First-principles data

compound; symmetry; system; theory; remark; result; lab value
AlNaTe₂; I-42d; -; r2SCAN+rVV10; -; "me* (∥ ab) 0.28 m0; effective electron mass in the c direction 0.30 m0"; -
CrS₂; R3m; freestanding sheet, 4-layer slab; LDA; -; electron effective mass m* 0.87 m0; -
Cs3RbK2Cl6; C2/m; -; r2SCAN+rVV10; -; "avg. Bader charge (Cs) 0.85 e; avg. Bader charge (Rb) 0.85 e; avg. Bader charge (K) 0.86 e; avg. Bader charge (Cl) -0.85 e"; -
FeNb₂W; P4/mmm; -; r2SCAN; -; magnetic moment 0.31 Bohr magnetons per atom; -
GaF3; R-3c; -; PBE0; -; enthalpy of formation -2.79 eV per atom; formation enthalpy = -1163 kJ/mol, or -3.0134 eV/atom (298 K)
CoMn3O8; R-3m; -; r2SCAN+U+rVV10; -; "me* (∥ ab) 1.1 m0; effective electron mass in the c direction 1.6 m0"; -
Bi₂O₉Si₃; P6₃/m; Cr replacing Bi, 1/4 substitution; r2SCAN+rVV10; -; "net magnetic moment of the simulation cell (spin only) 3 μB; largest atomic spin magnetic moment 2.825 μB"; -
Au₅Co; P4/mmm; -; r2SCAN; -; N(EF) with SOC 0.38 per eV per atom; -
KO₁₀V₄; Cm; -; r2SCAN+U; -; volume 13.6 Å³/atom; KO10V4 (Cmcm): volume = 13.26 Å³/atom (diffraction)
La₂PdPt₃Si₄; P-4m2; -; r2SCAN; -; compression modulus 148 GPa; -
NbTi₂V; F-43m; -; r2SCAN; -; mean combined spin moment of each V atom and the polarization it induces 2.95 μB; -
AgCaS₃Sc; P2₁/m; vacancy on the Ag sublattice; r2SCAN with HSE06 band edges; further charges may be stable; "trap level Et − Ev (0/-1) 0.11 eV; trap depth Ec − Et (0/-1) 1.45 eV"; -
Ca₉CdO₁₀; C2/m; vacancy on the O sublattice, 8j, frac. coords. 0.25 0.1 0.25; r2SCAN with HSE06 band edges; further charges may be stable; "unpaired electron count at charge +2 0.00; unpaired electron count at charge +1 1; unpaired electron count at charge 0 0.00"; -
Mo₃Nb₅; P4/mmm; -; PBEsol; doubtful: it relaxed to a cell whose proportions differ from the given one's by over 8%; enthalpy of formation -0.11 eV per atom; -
amorphous La2O3; -; Ti on La's site, mean over sites; HSE06; "this method missed its lab check; a learned potential made the glass; only 1 of 6 sites gave a value"; "vertical level position in the gap measured from EV, charge change 0 to -1 4.61 eV; vertical trap depth below the conduction band edge for q = 0 → -1 0.09 eV"; -
YScMgCo; P4mm; -; r2SCAN + SOC; -; "mL(Sc) with spins along the c direction -0.004 μB; mL(Co) with spins along the c direction 0.049 μB; Sc orbital moment for magnetization along the a axis -0.003 μB; Co orbital moment for magnetization along the a axis 0.052 μB"; -
Al₃Ba₂Ga₄Zn; P-4m2; -; r2SCAN; -; enthalpy of formation -0.41 eV per atom; -
ThOSe; P4/nmm; F on O's site, in the growth that favours it most; r2SCAN with HSE06 band edges; Its formation energy is below zero at every Fermi level, so either the crystal takes up this defect in bulk, or a competing phase that would limit it isn't listed; formation energy with the Fermi level at midgap -1.06 eV; -
CdCl₆GeMg; P4₂nm; -; HSE06; -; "calculated minimum vertical gap between the valence and conduction bands 4.29 eV; calculated band gap with SOC 4.23 eV"; -
RhTiV₂; F-43m; -; r2SCAN; -; "σ_abs/V for a small spherical nanoparticle in water at λ = 400–700 nm 10 μm²/μm³; σ_abs/V for a small spherical nanoparticle in water at λ = 700–1350 nm 3.7 μm²/μm³"; -
La8AsP3S4; R-3m; -; r2SCAN+rVV10; -; enthalpy of formation -2.19 eV per atom; -
Hf₂Si₄V₃; P2₁/c; -; r2SCAN; -; compression modulus 183 GPa; -
B₃Ca₄EuO₁₀; Cm; -; HSE06; -; calculated band gap Eg 3.48 eV; -
AuGeP; C2; hole carriers; r2SCAN + SOC; The undoped crystal's own electrons and holes change the coefficient by 10 μV/K or more up to 10¹⁸ per cm³ at 600 K and up to 10¹⁹ at 900 K, and the second set's often at heavier doping and lower temperature too. Those values hang on the gap, and on giving electrons and holes the same relaxation time. r2SCAN usually makes a gap too narrow. HSE06 gives these bands a gap of 0.57 eV; peak thermoelectric power factor per relaxation time at 300 K for a thermopower magnitude of 100 μV/K or more 18 ×10¹⁰ W/(m K² s); -
Ga₂MnS₃Te; P1; -; r2SCAN and HSE06; -; "ν of the strongest IR band 313 1/cm; IR intensity of the most intense mode 584 km/mol; total infrared intensity 2129 km/mol; highest polar LO phonon frequency 374 1/cm"; -
Ag₂GeMgSe₄; I-4; -; r2SCAN+rVV10 and r2SCAN; -; "single-crystal elastic constant C11 67.0 GPa; single-crystal elastic constant C12 49.4 GPa; single-crystal elastic constant C13 49.1 GPa; single-crystal elastic constant C33 62.4 GPa; single-crystal elastic constant C44 12.9 GPa; single-crystal elastic constant C66 20.6 GPa"; -
GeO₈Sn₂Zn₂; C2; -; MACE-MPA-0+D3(BJ) (machine-learned potential); -; volume 12.0 Å³/atom; -
Al₃LaSc₂; P4/mmm; -; r2SCAN; -; "PDOS(EF) of lanthanum 5d orbitals per eV per atom of La 0.62; PDOS(EF) of lanthanum 4f orbitals per eV per atom of La 0.18; PDOS(EF) of scandium 3d orbitals per eV per atom of Sc 0.55; PDOS(EF) of aluminum 3p orbitals per eV per atom of Al 0.25"; -
La2Au6Zn; P-3m1; -; r2SCAN+rVV10+SOC; -; volume 21.0 Å³/atom; -
CaSnZn; P6₃/mmc; -; r2SCAN; -; "reflectance at 450 nm 48 %; reflectance at 550 nm 61 %; reflectance at 633 nm 63 %; reflectance at 650 nm 62 %"; -
Hf₃N₂; R-3c; -; r2SCAN+rVV10; -; magnetic moment 0.00 Bohr magnetons per atom; -
CaYMo2O8; I-4; -; r2SCAN+U; -; "yttrium 4d occupation number per atom 1.1; centroid of the occupied Y 4d PDOS (E_VBM = 0) -5.15 eV; molybdenum 4d occupation number per atom 3.4; centroid of the occupied Mo 4d PDOS (E_VBM = 0) -5.96 eV; oxygen 2p occupation number per atom 4.9; centroid of the occupied O 2p PDOS (E_VBM = 0) -4.49 eV"; -